DFT results

formula  space group  case  functional  result  experiment
HfTiGa2  P4/mmm  -  r2SCAN  colour CIELAB (L*) 74; colour CIELAB (a*) 2; colour CIELAB (b*) 1; colour CIELAB (C*) 3  -
Nb2Se3  P21/m  +3% shear strain between [001] and [010]  HSE06  calculated band gap 0.00 eV  unstrained Nb2Se3 (P21/m): band gap 0 eV (a metal, no gap)
InGa3Al2As6  P3m1  -  r2SCAN  density 4.827 g/cm³; mean distance to the nearest neighbour 2.473 Å; lattice constant a 4.048 Å; lattice constant c 20.05 Å; mean distance from the As site to its 4 nearest neighbours 2.489 Å  -
In2Al3P4Sb  R3m, No. 160  -1% biaxial strain in the (11-20) plane  PBEsol  calculated band gap 0.45 eV  -